DFT results

Ca2CrSbO6 (space group C2/m), spins up-up-down / optPBE-vdW / largest spin moment on one atom 2.722 μB / energy relative to the parallel start 8.878 meV per Cr atom [experiment: Ca2CrSbO6 (P21/c): ordered moment = 2.6 μB (for Cr, low-temperature neutron powder diffraction)]
monoclinic zirconium cobalt sulfide (Zr2CoS4) (space group Cm, no. 8), (010) facet, 8.9 Å thick / HSE12s / largest spin moment on one atom 1.914 μB
triclinic CuSeO3 (space group P-1, no. 2), under 6 GPa / PBEsol+SOC (remark: not the ground state) / largest spin moment on one atom 0.575 μB / largest orbital moment on one atom, in size 0.058 μB [experiment: CuSeO3 (monoclinic, P21/c) at ambient pressure: ordered moment = 0.73 μB (for Cu, 1.5 K, neutron diffraction)]
PbRuTeO6 (space group P312), at 5 GPa / r²SCAN / largest spin moment on one atom 1.247 μB